r2SCAN run on TlSc₂C (P6₃/mmc, #194) finished: electrical resistivity at 300 K = 13.9 micro-ohm cm
r2SCAN run on KAlBr4 (I41/a) finished: total magnetic moment per atom = 0.00 μB/atom
r2SCAN+U run on FeCaF₆ (Cc, #9) (remark: the magnetic order is undecided) finished: maximum on-site magnetic moment = 3.29 μ_B, saturation magnetization = 0.42 T, energy of the lowest non-ferromagnetic order relative to the ferromagnetic state = 0.0 meV per magnetic atom
PBEsol run on PtRb₂S₂ (Immm, #71) finished: calculated direct gap E_g,dir = 1.706 eV
r2SCAN+rVV10 run on Na₅KTe₃ (I4̄m2, #119) finished: total magnetic moment per atom = 0.00 μB/atom
r2SCAN+rVV10 run on HgSi2O4Cl2 (P-1) finished: density ρ = 3.92 g cm⁻³, energy relative to competing phases = 52 meV atom⁻¹, E_coh = 4.98 eV per atom
r2SCAN+rVV10 run on CdHg₂Se₂I₂ (P4̄m2, #115) finished: formation enthalpy = -0.41 eV per atom
PBEsol run on SbAlPAs (P3m1, #156) finished: density ρ = 3.957 g cm⁻³, average nearest-neighbor distance = 2.485 angstrom, length of lattice vector a = 3.878 angstrom, c-axis lattice parameter = 8.205 angstrom, mean distance between the antimony site and the 4 closest atoms = 2.890 angstrom
r2SCAN run on LiSbB₂O₆ (Pc, #7) finished: density ρ = 3.67 g cm⁻³, energy relative to competing phases = 60 meV atom⁻¹, E_coh = 5.51 eV per atom
PBE run on KB₂H₇ (Imm2, #44) finished: density ρ = 0.91 g cm⁻³, E_coh = 3.17 eV per atom
r2SCAN run on CaRh2P2 (I4/mmm) finished: r2SCAN resistivity of a square wire of width 8 nm at 300 K = 54.0 micro-ohm cm
PBEsol run on Co₂HfSi₂ (I4/mmm, #139) finished: elastic tensor component C33 = 356.5 GPa, elastic tensor component C44 = 120.6 GPa, ω_max(Γ) of the simulation cell = 535.5 cm^-1, Voigt-Reuss-Hill Poisson ratio ν_VRH = 0.266, polycrystalline longitudinal elastic wave velocity v_l = 6.309 km/s, polycrystalline shear wave velocity = 3.562 km/s
PBE run on Sn₂Si₃Ge₅ (Cm, #8), Sb dopant on a Sn site (SbSn) (site 1 of 2), on 1 of 6 sublattice sites finished: length of lattice vector a = 13.69 angstrom, unit-cell parameter b = 4.161 angstrom, c-axis lattice parameter = 10.15 angstrom, ⟨d⟩ from the doped site to its 4 NNs = 2.695 angstrom, per-atom volume change ΔV/V_0 = 1.606 %
r2SCAN run on 3C-OsBaO₃ finished: density ρ = 9.54 g cm⁻³, energy relative to competing phases = 92 meV atom⁻¹, E_coh = 5.64 eV per atom, DOS at the Fermi level = 0.31 per eV per atom
r2SCAN+D4 run on WSb₂O₆ (P3̄, #147) finished: cell volume per atom = 17.1 A^3/atom; vs expt.: WSb2O6 (P-1): volume 14.04 Å³/atom (295 K, diffraction)
r2SCAN run on YCu3(OH)6Cl3 (P-3m1) finished: cell volume per atom = 11.7 A^3/atom
r2SCAN+U+rVV10 run on Ba₂CrB₂O₆ (C2/m, #12) finished: density ρ = 5.06 g cm⁻³
r2SCAN run on Ta₃Sr₂O₉ (P4/mmm, #123) finished: cell volume per atom = 13.5 A^3/atom
HSE06 run on Y2MgGeO6 (Pmc21) finished: calculated E_g = 4.36 eV
r2SCAN run on BeIr₂Si (Fm3̄m, #225) finished: density ρ = 14.78 g cm⁻³, energy relative to competing phases = 64 meV atom⁻¹, DOS at the Fermi level = 0.27 per eV per atom
r2SCAN run on CoFe₇LaBa (P3̄m1, #164) finished: density ρ = 6.34 g cm⁻³, energy relative to competing phases = 76 meV atom⁻¹, E_coh = 4.31 eV per atom, DOS at the Fermi level = 0.81 per eV per atom
PET-OMAD-S (machine-learned potential) run on C15 HfW2 (Fd-3m), +1% uniaxial strain along [111] finished: strain energy = 1.288 meV atom⁻¹, stress along the uniaxial loading direction (positive for tension) = 2.292 GPa
PBEsol on HSE06 bands with spin–orbit coupling run on cristobalite-type BPO₄, at 4 GPa finished: directionally averaged electron mobility at 300 K = 216.9 cm²/Vs, μ_e in the basal plane at 300 K = 216.4 cm²/Vs
PBEsol run on scheelite-type MoSrO₄ (I4₁/a, #88) finished: length of lattice vector a = 5.390 angstrom, c-axis lattice parameter = 11.90 angstrom, density ρ = 4.755 g cm⁻³, average nearest-neighbor distance = 1.908 angstrom, average distance from Mo to its 4 nearest neighbors = 1.777 angstrom; vs expt.: a = 5.371, c = 11.964 Å (tetragonal), density 4.662 g/cm³ (scheelite)